DFT results

We ran PET-OMAD-S (machine-learned potential) on Rh<sub>2</sub>KP<sub>2</sub> (I4/mmm, No. 139) and found that its softest optical mode frequency at q = 0 (negative if unstable) is 109.9 cm^-1, its isotropically averaged linear thermal expansion coefficient (TEC) at 300 K is 16.85 10⁻⁶/K, its Grüneisen constant γ at 300 K is 1.180, its molar heat capacity at constant pressure and 300 K is 114.60 J/(mol K) and its entropy at 298.15 K is 143.60 J/(mol K). When Ni<sub>2</sub>ScTb (Fm-3m, No. 225) is calculated with a learned potential, quasi-harmonic to first order, at constant pressure, on a structure that the potential relaxed and DFT didn't, the heat capacity at constant pressure at 300 K by a learned potential is 98.0 J/(mol K). When Co<sub>4</sub>ScHfSi<sub>4</sub> (Cmmm, No. 65) is calculated with PET-OMAD-S (machine-learned potential), the isotropically averaged linear thermal expansion coefficient (TEC) at 300 K is 8.075 10⁻⁶/K, the Grüneisen constant γ at 300 K is 1.589, the molar heat capacity at constant pressure and 300 K is 214.2 J/(mol K) and the entropy at 298.15 K is 227.8 J/(mol K). When Be<sub>2</sub>YLiF<sub>8</sub> (I-4m2, No. 119) is calculated with PBEsol, harmonic, the ratio of upper to lower edge frequency of the lowest phonon band gap (PBEsol, 1 if no gap) is 1.07, the E<sub>ZPE</sub> from PBEsol phonons is 64.3 meV atom⁻¹, the S<sub>vib</sub> (298 K, PBEsol) is 269 J/(mol K) and the PBEsol harmonic phonon heat capacity C<sub>V</sub> at 298 K is 232 J/(mol K). When PtYSi<sub>2</sub> (Immm, No. 71) is calculated with PET-MAD, by thermodynamic integration, the m.p. (universal ML force field) is 1763 K, the melting enthalpy ΔH<sub>m</sub> from a foundation-model potential is 134.0 kJ/mol and the volume change on melting (universal potential) is 8.6 %. When rock salt silver chloride (AgCl) (Fm-3m, No. 225) (at 2 GPa) is calculated with GGA-PBEsol, the isotropically averaged linear thermal expansion coefficient (TEC) at 300 K is 21.36 10⁻⁶/K, the Grüneisen constant γ at 300 K is 2.099, the molar heat capacity at constant pressure and 300 K is 50.44 J/(mol K) and the entropy at 298.15 K is 91.82 J/(mol K). In the lab, AgCl (Fm-3m) at ambient pressure shows a linear thermal expansion coefficient of 32.9 10⁻⁶/K (295 K, compiled room-temperature measurements), a Grüneisen parameter of 2.12 (expansion), a heat capacity of 50.79 J/(mol K) (298 K) and a standard entropy of 23 cal/(mol K) (298 K, heat capacity integration). When Tl<sub>4</sub>La<sub>3</sub>Ge (I4/mcm, No. 140) is calculated with PBEsol, quasi-harmonic to first order, at constant pressure, with the electrons' part, if any, the molar heat capacity C<sub>p</sub> at 300 K using the PBEsol functional is 204.8 J/(mol K). We ran PBEsol, harmonic on MgIr2Al (Fm-3m) (element: Ir) and found that its ratio of upper to lower edge frequency of the lowest phonon band gap (PBEsol, 1 if no gap) is 1.92, its E<sub>ZPE</sub> from PBEsol phonons is 41.9 meV atom⁻¹, its S<sub>vib</sub> (298 K, PBEsol) is 111.6 J/(mol K), its PBEsol harmonic phonon heat capacity C<sub>V</sub> at 298 K is 88.8 J/(mol K), its normalized first moment of the Ir partial phonon DOS (PBEsol) is 127 cm^-1 and its 1D u<sub>rms</sub> (Ir, 298 K, PBEsol) is 0.058 Å. When B1 sodium hydride (NaH) is calculated with PET-OMAD-S (machine-learned potential) (remark: doubtful), the isotropically averaged linear thermal expansion coefficient (TEC) at 300 K is 45.25 10⁻⁶/K, the Grüneisen constant γ at 300 K is 1.428, the molar heat capacity at constant pressure and 300 K is 36.64 J/(mol K) and the entropy at 298.15 K is 39.32 J/(mol K). Experimentally, it has a linear thermal expansion coefficient of 64 10⁻⁶/K (300 to 673 K), a heat capacity of 36.4 J/(mol K) (298.15 K, evaluated compilation) and a standard entropy of 40.02 J/(mol K) (298 K). When ScSrSiH (P-6m2, No. 187) (temperature: 300) is calculated with self-consistent phonons (a learned potential corrected by r2SCAN, on DFT's structure as the potential relaxed it when warm), the vibrational contribution to the free energy at 300 K by SCPH with an interatomic potential corrected to the r2SCAN level is 20.3 meV atom⁻¹, the vibrational entropy at 300 K from SCPH with an r2SCAN-corrected machine-learning potential is 101.6 J/(mol K) and the onset temperature of phonon stability (SCPH, ML potential corrected to r²SCAN) is 0.0 K. We ran r2SCAN, quasi-harmonic to first order, at constant pressure, with the electrons' part, if any on Fe<sub>4</sub>ThP<sub>12</sub> (Im-3, No. 204) and found that its C<sub>P</sub> (r²SCAN, T = 300 K) is 352 J/(mol K). We ran a learned potential, quasi-harmonic to first order, at constant pressure, on a structure that the potential relaxed and DFT didn't on Ca5Pd6Ge6 (Im-3m) and found that its heat capacity at constant pressure at 300 K by a learned potential is 411 J/(mol K). We ran a learned potential, harmonic, at constant volume, on a structure that the potential relaxed and DFT didn't on Ti<sub>3</sub>ZrH<sub>4</sub> (Cmmm, No. 65) (element: H) and found that its harmonic heat capacity at 298 K by a learned potential is 100.0 J/(mol K). We ran PET-OMAD-S (machine-learned potential) on Al<sub>4</sub>Os<sub>3</sub>Ni (Im-3m, No. 229) and found that its isotropically averaged linear thermal expansion coefficient (TEC) at 300 K is 7.779 10⁻⁶/K, its Grüneisen constant γ at 300 K is 1.802, its molar heat capacity at constant pressure and 300 K is 179.20 J/(mol K) and its entropy at 298.15 K is 209.52 J/(mol K). We ran PET-OMAD-S (machine-learned potential) on Al<sub>2</sub>AsP (P-4m2, No. 115) and found that its isotropically averaged linear thermal expansion coefficient (TEC) at 300 K is 3.616 10⁻⁶/K, its Grüneisen constant γ at 300 K is 0.497, its molar heat capacity at constant pressure and 300 K is 86.04 J/(mol K) and its entropy at 298.15 K is 99.76 J/(mol K). When Ni<sub>2</sub>LiSi (Fm-3m, No. 225) is calculated with GGA-PBEsol, the softest optical mode frequency at q = 0 (negative if unstable) is 202.6 cm^-1, the isotropically averaged linear thermal expansion coefficient (TEC) at 300 K is 11.80 10⁻⁶/K, the Grüneisen constant γ at 300 K is 1.721, the molar heat capacity at constant pressure and 300 K is 86.04 J/(mol K) and the entropy at 298.15 K is 89.24 J/(mol K). When GeSi<sub>2</sub> (P3m1, No. 156) is calculated with GGA-PBEsol, the entropy at 298.15 K is 70.98 J/(mol K). When AlCd<sub>3</sub>Ba<sub>2</sub> (Pmc2<sub>1</sub>, No. 26) is calculated with a learned potential, harmonic, on a structure that the potential relaxed and DFT didn't, the upper-to-lower edge frequency ratio of the lowest phonon band gap (machine-learning potential, 1 if no gap) is 1.3, the zero-point vibrational energy (ZPVE) from a machine-learning interatomic potential is 17.4 meV atom⁻¹ and the harmonic lattice entropy at 298 K from ML force field phonons is 288.0 J/(mol K). When SrRuPH (P4/nmm) is calculated with a learned potential, quasi-harmonic to first order, at constant pressure, on a structure that the potential relaxed and DFT didn't, the heat capacity at constant pressure at 300 K by a learned potential is 74.4 J/(mol K). We ran r2SCAN+rVV10, harmonic on Be<sub>2</sub>TiC<sub>2</sub> (P-3m1, No. 164) (element: Be) and found that its ω<sub>upper</sub>/ω<sub>lower</sub> of the lowest phonon gap (r2SCAN, 1 if none) is 1, its zero-point vibrational energy (ZPVE) from the r2SCAN meta-GGA is 101.8 meV atom⁻¹, its harmonic vibrational entropy at 298 K from r2SCAN is 44.5 J/(mol K), its constant-volume heat capacity at 298 K (r2SCAN, harmonic approximation) is 72.0 J/(mol K), its r2SCAN Be-projected mean phonon frequency ⟨ω⟩ is 598 cm^-1 and its one-dimensional root-mean-square displacement of beryllium at 298 K from r2SCAN is 0.065 Å. When B1 rubidium chloride (RbCl) is calculated with GGA-PBEsol, the isotropically averaged linear thermal expansion coefficient (TEC) at 300 K is 38.08 10⁻⁶/K, the Grüneisen constant γ at 300 K is 1.629, the molar heat capacity at constant pressure and 300 K is 51.74 J/(mol K) and the entropy at 298.15 K is 95.38 J/(mol K). Experiment gives it a linear thermal expansion coefficient of 35.3 10⁻⁶/K (NaCl structure, 283 K, dilatometer), a Grüneisen parameter of 1.53 (298.15 K, thermodynamic), a heat capacity of 52.41 J/(mol K) (298 K) and a standard entropy of 96 J/(mol K) (cubic, 298 K). When Lu (P63/mmc) is calculated with PET-OMAD-S (machine-learned potential), the softest optical mode frequency at q = 0 (negative if unstable) is 65.84 cm^-1, the isotropically averaged linear thermal expansion coefficient (TEC) at 300 K is 9.969 10⁻⁶/K, the α<sub>⊥c</sub>(300 K) is 8.382 10⁻⁶/K, the linear thermal expansion coefficient parallel to the c axis at 300 K is 13.14 10⁻⁶/K, the Grüneisen constant γ at 300 K is 0.942 and the molar heat capacity at constant pressure and 300 K is 24.80 J/(mol K). Experiment gives it a linear thermal expansion coefficient of 9.9 10⁻⁶/K (hexagonal), a linear thermal expansion coefficient of 4.8 10⁻⁶/K (A3 (hP2), single crystal, in the basal plane, 297 K), a linear thermal expansion coefficient of 20 10⁻⁶/K (along c, 295 K, CRC Handbook rare-earth table), a Grüneisen parameter of 1.15 (hcp) and a heat capacity of 26.86 J/(mol K) (298.15 K). When ZnKAs (P-6m2, No. 187) (element: K) is calculated with r2SCAN, harmonic, at constant volume, the constant-volume heat capacity at 298 K (r2SCAN, harmonic approximation) is 71.7 J/(mol K). We ran a learned potential, quasi-harmonic to first order, at constant pressure, on a structure that the potential relaxed and DFT didn't on Ti<sub>2</sub>CeO<sub>6</sub> (C2/m, No. 12) and found that its heat capacity at constant pressure at 300 K by a learned potential is 171.9 J/(mol K). In the lab, it shows a heat capacity of 173 J/(mol K) (298.15 K, adiabatic calorimetry).